Simulation summary

hexagonal TaAg₃ (P6̄m2) / r2SCAN / resistivity from phonons at 300 K (in the basal plane): 11.54 μΩ cm / resistivity from phonons at 300 K (along c): 34.38 μΩ cm / electron-phonon coupling constant λ: 0.511 / electrons' mean free path at 300 K: 9.621 nm
rutile RuO₂ / r2SCAN / resistivity from phonons at 300 K (in the basal plane): 30.21 μΩ cm / resistivity from phonons at 300 K (along c): 36.15 μΩ cm / electron-phonon coupling constant λ: 0.626 / electrons' mean free path at 300 K: 5.485 nm; vs experiment: resistivity 40 μΩ cm (298 K), resistivity 36 μΩ cm (along c, 295 K, AC four-probe)
NbSiAs (P4/nmm) / PBEsol (remark: doubtful) / resistivity from phonons at 300 K (in the basal plane): 36.21 μΩ cm / resistivity from phonons at 300 K (along c): 47.24 μΩ cm / electron-phonon coupling constant λ: 0.174 / electrons' mean free path at 300 K: 13.33 nm; vs experiment: resistivity 410 μΩ cm (300 K)